Computed values

Compound & Space group & Case & Functional & Remark & Result & observed \\
\hline
Ti$_{2}$CGe MAX phase & - & under an applied pressure of 12 GPa & PBEsol & - & electronic density of states near the Fermi level (within about 0.2 eV) 0.355 states/eV per atom & - \\
NbZrTi2Si4 & Pmmm & - & WC & - & electronic density of states near the Fermi level (within about 0.2 eV) 0.550 states/eV per atom & - \\
Ru3 Ta2 Ti1 & P4/mmm & - & r²SCAN & - & electronic density of states near the Fermi level (within about 0.2 eV) 0.859 states/eV per atom; direction-averaged Drude plasma frequency 5.494 eV; ħω_p,ab 5.311 eV; Drude plasma energy ħω_p along the c axis 5.842 eV; ⟨ρλ⟩ (orientational average) 7.810 10⁻¹⁶ Ω m²; in-plane ρλ product 9.127 10⁻¹⁶ Ω m² & - \\
LaZn & Pm-3m & - & PBE & - & electronic density of states near the Fermi level (within about 0.2 eV) 1.071 states/eV per atom; Fermi velocity averaged over the Fermi surface 4.008 10⁵ m/s; shear modulus (VRH average) 25.40 GPa; E$_{VRH}$ 64.58 GPa; elastic constant C$_{11}$ 68.87 GPa; elastic constant C$_{12}$ 36.18 GPa & - \\
fcc Ir & - & +1.2% [001] uniaxial strain & r²SCAN & - & electronic density of states near the Fermi level (within about 0.2 eV) 0.877 states/eV per atom; Fermi velocity averaged over the Fermi surface 8.225 10⁵ m/s; direction-averaged Drude plasma frequency 10.68 eV; ħω_p,ab 10.65 eV; Drude plasma energy ħω_p along the c axis 10.75 eV; ⟨ρλ⟩ (orientational average) 3.758 10⁻¹⁶ Ω m² & Ir (Fm-3m): product of resistivity and mean free path 3.8 10⁻¹⁶ Ω m² (film, 295 K, by Fuchs' model, Fuchs-Sondheimer fit of resistivity against thickness) \\
Au1 Ge1 La1 & P6$_{3}$mc & ε$_{biax}$ = +1.5% in the (0001) plane & r2SCAN+SOC & doubtful & electronic density of states near the Fermi level (within about 0.2 eV) 0.135 states/eV per atom & - \\
rock-salt ZrN & - & under an applied pressure of 10 GPa & MS2 & - & electronic density of states near the Fermi level (within about 0.2 eV) 0.311 states/eV per atom; Fermi velocity averaged over the Fermi surface 10.74 10⁵ m/s & - \\
nickeline (NiAs) & P6$_{3}$/mmc & - & PBEsol & - & electronic density of states near the Fermi level (within about 0.2 eV) 0.555 states/eV per atom; Fermi velocity averaged over the Fermi surface 5.843 10⁵ m/s; shear modulus (VRH average) 53.54 GPa; E$_{VRH}$ 144.0 GPa; elastic constant C$_{11}$ 214.6 GPa; elastic constant C$_{12}$ 133.5 GPa & - \\
FeI2 & - & sheet, two layers, parallel, I over I & rev-vdW-DF2 & - & electronic density of states near the Fermi level (within about 0.2 eV) 1.103 states/eV per atom; spin polarization near E$_{F}$ -96.58 %; largest local spin magnetic moment μ$_{spin}$ 3.360 μB; interlayer binding energy of the bilayer 0.161 J/m2 & - \\
I1 Ni1 & Fm-3m & - & LDA & - & electronic density of states near the Fermi level (within about 0.2 eV) 0.723 states/eV per atom; Fermi velocity averaged over the Fermi surface 6.157 10⁵ m/s & - \\
Ta3Ni & Pm-3m & on the lattice of Mo3Ni & SCAN & - & electronic density of states near the Fermi level (within about 0.2 eV) 1.022 states/eV per atom; Fermi velocity averaged over the Fermi surface 4.268 10⁵ m/s; largest local spin magnetic moment μ$_{spin}$ 0.000 μB & - \\
D022 TiAl$_{3}$ & - & ε$_{biax}$ = +1.5% in the (001) plane & LDA & - & electronic density of states near the Fermi level (within about 0.2 eV) 0.469 states/eV per atom; Fermi velocity averaged over the Fermi surface 4.306 10⁵ m/s; E$_{strain}$ 5.910 meV per atom; mean in-plane normal stress in the tension-positive convention 3.978 GPa & - \\
L12 TiPd$_{3}$ & - & -0.8% [001] uniaxial strain & LDA & doubtful & electronic density of states near the Fermi level (within about 0.2 eV) 0.313 states/eV per atom & - \\
Ba1 Zn1 & Pm-3m & same cell size and shape as BaCd & PBEsol & - & electronic density of states near the Fermi level (within about 0.2 eV) 0.775 states/eV per atom; Fermi velocity averaged over the Fermi surface 5.914 10⁵ m/s; direction-averaged Drude plasma frequency 4.617 eV; ⟨ρλ⟩ (orientational average) 14.76 10⁻¹⁶ Ω m² & - \\
Te2 Zr1 & - & two-dimensional crystal, double layer, interlayer rotation 180°, Te–Te eclipsed across the interface & PBE+D3(BJ) & - & electronic density of states near the Fermi level (within about 0.2 eV) 0.306 states/eV per atom; interlayer binding energy of the bilayer 0.316 J/m2 & - \\
TaWMoP3 & R3 & - & PBEsol & - & electronic density of states near the Fermi level (within about 0.2 eV) 0.482 states/eV per atom; direction-averaged Drude plasma frequency 4.958 eV; ħω_p,ab 4.335 eV; Drude plasma energy ħω_p along the c axis 6.013 eV; ⟨ρλ⟩ (orientational average) 10.98 10⁻¹⁶ Ω m²; in-plane ρλ product 13.10 10⁻¹⁶ Ω m² & - \\
NbRu2Al & P4/mmm & - & r²SCAN & - & electronic density of states near the Fermi level (within about 0.2 eV) 0.269 states/eV per atom; Fermi velocity averaged over the Fermi surface 4.785 10⁵ m/s & - \\
gray antimony (Sb) & - & under an applied pressure of 1 GPa & PBEsol & doubtful & electronic density of states near the Fermi level (within about 0.2 eV) 0.103 states/eV per atom & - \\
S2 V1 & P-3m1 & - & r2SCAN+rVV10 & - & electronic density of states near the Fermi level (within about 0.2 eV) 0.734 states/eV per atom; Fermi velocity averaged over the Fermi surface 3.077 10⁵ m/s & - \\
Cd1 Ti1 & P4/nmm & ε$_{biax}$ = +2% in the (001) plane & r²SCAN & - & electronic density of states near the Fermi level (within about 0.2 eV) 0.628 states/eV per atom; Fermi velocity averaged over the Fermi surface 3.377 10⁵ m/s; direction-averaged Drude plasma frequency 3.991 eV; ħω_p,ab 4.114 eV; Drude plasma energy ħω_p along the c axis 3.732 eV; ⟨ρλ⟩ (orientational average) 15.90 10⁻¹⁶ Ω m² & - \\
cubic TaC & - & ε$_{biax}$ = +1.6% in the (001) plane, all other strains zero & PBEsol & - & electronic density of states near the Fermi level (within about 0.2 eV) 0.324 states/eV per atom; Fermi velocity averaged over the Fermi surface 9.370 10⁵ m/s; direction-averaged Drude plasma frequency 8.129 eV; ħω_p,ab 8.114 eV; Drude plasma energy ħω_p along the c axis 8.160 eV; ⟨ρλ⟩ (orientational average) 7.056 10⁻¹⁶ Ω m² & unstrained TaC (Fm-3m): plasma energy 7.9 eV (fit to optical phase data) \\
Nb4Si2CN & P-3m1 & on the lattice of Nb4Al2CN & PBEsol & - & electronic density of states near the Fermi level (within about 0.2 eV) 0.543 states/eV per atom & - \\
Cu2 La1 & P6/mmm & - & PBE & - & electronic density of states near the Fermi level (within about 0.2 eV) 0.609 states/eV per atom; Fermi velocity averaged over the Fermi surface 5.427 10⁵ m/s & - \\
Ag2 Ge2 Sr1 & I4/mmm & same cell size and shape as SrAg$_{2}$Si$_{2}$ & rev-vdW-DF2 & - & electronic density of states near the Fermi level (within about 0.2 eV) 0.291 states/eV per atom & - \\